We ran r²SCAN+rVV10 on InP₂S₆ (space group R3, no. 146) (at 300 K) (remark: metallic, and in good metals electrons carry most of the heat; the lattice part leaves out scattering by electrons, so may be too high) and found that its lattice contribution to the thermal conductivity is 2.4 W m⁻¹ K⁻¹, its κ_L (isotopically pure) is 2.5 W m⁻¹ K⁻¹, its κ_ph with boundary scattering for 100 nm grains is 1.6 W m⁻¹ K⁻¹, its lattice thermal diffusivity (D_lat) is 1.5 mm²/s, its volumetric heat capacity at constant volume is 1.58 MJ/(m³ K) and its heat-capacity-weighted phonon–phonon linewidth in per cent of frequency is 2.3.
When Rb2MnBr4 (space group I4/mmm) is calculated with r²SCAN+U+rVV10, the electron effective mass m_n* (density of states) is 0.51 m_0, the N_C (300 K) is 9.2e+18 cm⁻³, the energy offset of the next same-spin conduction band is 0.18 eV, the m_h* is 3.1 m_0, the valence-band density-of-states effective mass is 2.9 m_0 and the VB effective density of states at 300 K is 1.2e+20 cm⁻³.
We ran r2SCAN on ScIr4B4 (space group P42/nmc) and found that its heat of formation is -0.5 eV atom⁻¹.
We ran r²SCAN with HSE06 band edges on BaLa₂O₇Sc₂ (space group P4₂/mnm, no. 136) and found that its p-type pinning level above the valence band edge is 0.91 eV and its n-type doping limit (E_CBM − E_F) is 0.42 eV.
When a (100) thin film of HfMgZn (about 8 Å thick, with Ca for the outermost Mg) is calculated with PBEsol, the mean nearest-neighbour distance is 2.849 Å, the thickness d from the bottommost to the topmost atom is 7.539 Å and the minimum distance d_min from a substitution site to any atom in the rest of the slab is 2.969 Å.
When Cs3VF8 (space group P63mc) is calculated with r²SCAN shifted to the HSE06 gap, the refractive index in the long-wavelength limit is 1.63, the high-frequency dielectric constant ε_∞ is 2.67, the RI at 589 nm is 1.08, the optical birefringence (λ → ∞) is 0.086, the optical birefringence at 589 nm is 1.467 and the E_onset (direct absorption, α = 1/μm) is 1.76 eV.
We ran r2SCAN on AuLaPd₂ (space group Pmma, no. 51) and found that its worst-axis ρ_0λ is 27.9 ×10⁻¹⁶ Ω m².
When BiBrS (space group P2₁/m, no. 11) (+1.6% biaxial strain in the (100) plane) is calculated with r²SCAN+D4+SOC, the calculated minimum direct band gap is 1.337 eV. Measurements on BiBrS (Pnma) find a smallest direct gap of 2.25 eV (nanostructure, optical absorption).